wurtzite-stannite Cu₂HgSiSe₄, Cu_{Si} center; r2SCAN with HSE06 band edges (remark: further charges may be stable); number of unpaired electrons in the 0 charge state: 1; number of unpaired electrons in the -1 charge state: 0.00; number of unpaired electrons in the -2 charge state: 1
MnPtCuGa (space group F4̄3m); r2SCAN meta-GGA; magnetization: 0.82 T; spin polarization P at the Fermi energy: 3 %
C₁₁H₁₈CdO₁₀ (space group P1̄); HSE06 hybrid DFT; calculated electronic band gap: 4.93 eV
LiPb₂PaS₅ (space group Cmc2₁); r2SCAN+rVV10; E_f: -1.24 eV per atom
Na2CrTi2S6 (space group C2/m); r2SCAN+SOC; MAE/V: 0.013 MJ/m³; E_MCA: 0.017 meV per magnetic atom; magnetization due to electron spin: 0.22 T
Sr₂Rh₃IrSn₄ (space group P4̄m2); r2SCAN meta-GGA; principal component of the electric field gradient at the strontium site: 1.35 ×10²¹ V/m²; ηQ(Sr): 0.51; magnitude of the Sr quadrupole coupling constant: 9.99 MHz; highest nuclear quadrupole resonance frequency of strontium: 1.63 MHz
Ta₂V₀.₇₅Cr₀.₂₅O₆ (space group P4₂/mnm), random alloy; r2SCAN+U; E_f: -3.00 eV per atom
NaTi2O4 (space group Pnma); HSE06 hybrid DFT; largest atomic spin magnetic moment: 0.452 μB
rocksalt SnAs; isotropic Eliashberg theory in r2SCAN; Tc (isotropic Migdal–Eliashberg): 1.6 K [experiment: superconducting temperature = 3.65 K]
ZnY (space group Pm3̄m), on the lattice of MgY; r2SCAN meta-GGA; average DOS within approximately ±0.2 eV of the Fermi level: 0.892 states/eV per atom; mean Fermi velocity ⟨vF⟩: 4.261 10⁵ m/s
ZnAl₂GeSe₆ (space group P4̄); r2SCAN+rVV10; E_hull (compound itself excluded from the hull): 17 meV per atom; atomization energy per atom: 3.70 eV per atom
Al6GaP3As4 (space group R3m); PET-OMat-S (machine-learned potential); compression modulus: 72 GPa
Y₂Ni₁₅Zn₂ (space group R3̄m); r2SCAN meta-GGA; density of states at the Fermi level: 0.83 per eV per atom
CdCo(AsO4)(OH) (space group Pnma); r2SCAN+U; E_f: -1.44 eV per atom
WGe2 (space group Pnma), at 600 K; r2SCAN meta-GGA; heat-carrier mean free path (median): 21 nm; κ-weighted median phonon speed: 2.7 km s⁻¹; median lifetime of heat-carrying phonons: 7.9 ps
Li₃RhO₄ (space group Cmmm); revPBE0; largest atomic spin magnetic moment: 0.996 μB
Ag4Mg5Al (space group P4/mmm); GGA-PBEsol (remark: doubtful); average DOS within approximately ±0.2 eV of the Fermi level: 0.310 states/eV per atom
In0.1875Al0.6875Ga0.125As/In0.8125Al0.1875As on InP(001); HSE06+SOC; band offset CBM(second layer) − CBM(first layer): -0.705 eV; band offset VBM(first layer) − VBM(second layer): -0.246 eV; calculated band gap Eg of the first layer: 1.70 eV; calculated band gap Eg of the second layer: 0.751 eV
Ba3PdAl10O20 (space group C2/m); r2SCAN meta-GGA; average second-order on-site IFC of Ba atoms: 102 N/m; average second-order on-site IFC of Pd atoms: 735 N/m; average second-order on-site IFC of Al atoms: 417 N/m; average second-order on-site IFC of O atoms: 275 N/m
hexagonal LiAl₂(OH)₆Cl; r2SCAN+rVV10; compression modulus: 52 GPa
SrIn₂P₂ (space group P6₃/mmc); r2SCAN and r2SCAN+rVV10; static dielectric constant: 15.7
Ni₅InSb (space group P4/mmm); r2SCAN meta-GGA; Bader volume averaged over Ni sites: 12.7 Å3; Bader volume averaged over In sites: 14.2 Å3; Bader volume averaged over Sb sites: 19.7 Å3
SrAl2S4 (space group Cccm), at 600 K; r2SCAN meta-GGA; median group speed of heat-carrying modes in the direction of poorest heat conduction: 2.1 km s⁻¹; median lifetime of heat-carrying phonons along the direction of lowest thermal conductivity: 4.5 ps
TaFeRu₂ (space group Fm3̄m); r2SCAN meta-GGA; DOS at EF with SOC: 0.24 per eV per atom; E_coh with spin-orbit coupling: 6.40 eV per atom
ScAu₃ (space group Pmmn); PBEsol+SOC; phonon energy ħω below which 50% of the resistivity ρ(77 K) arises: 8.8 meV
RhIr₂Ga₄ (space group I4/mmm); r2SCAN meta-GGA; E_f: -0.46 eV per atom
C11H11F3N2O4S (space group P-1); r2SCAN+rVV10; electron density-of-states effective mass: 12 m₀; conduction band effective density of states Nc at 300 K: 1e+21 per cm³; ΔE to next CB: 0.06 eV; effective mass of holes: 3.1 m₀; hole DOS mass mdh: 6.0 m₀; effective density of states in the valence band at 300 K: 3.7e+20 per cm³
TlTaS3 (space group Pnma); revPBE+D3; lattice parameter along the a axis: 8.988 Å; unit-cell edge length b: 3.469 Å; c-axis lattice parameter: 14.197 Å [experiment: a = 9.228, b = 3.503, c = 14.209 Å (diffraction, on the paper's own axes)]
Ge₃(PO₄)F₃ (space group P1), electrons; HSE06+SOC; maximum power factor per unit relaxation time (PF/τ) at 300 K: 14 ×10¹⁰ W/(m K² s); maximum power factor per unit relaxation time (PF/τ) at 600 K: 29 ×10¹⁰ W/(m K² s); maximum power factor per unit relaxation time (PF/τ) at 900 K: 33 ×10¹⁰ W/(m K² s)
Mg₄SnBiN (space group Cmcm); HSE06 hybrid DFT; calculated energy gap including spin-orbit interaction: 0.00 eV
(001)-oriented Sm₃Os surface (space group Pnma), terminated by 2 Sm over Sm; r2SCAN meta-GGA; work function Φ: 2.73 eV
Cs₂(AsF₆)Cl (space group R3̄m); r2SCAN meta-GGA; effective mass of conduction electrons within the a–b plane: 0.90 m₀; electron effective mass along [001]: 2.8 m₀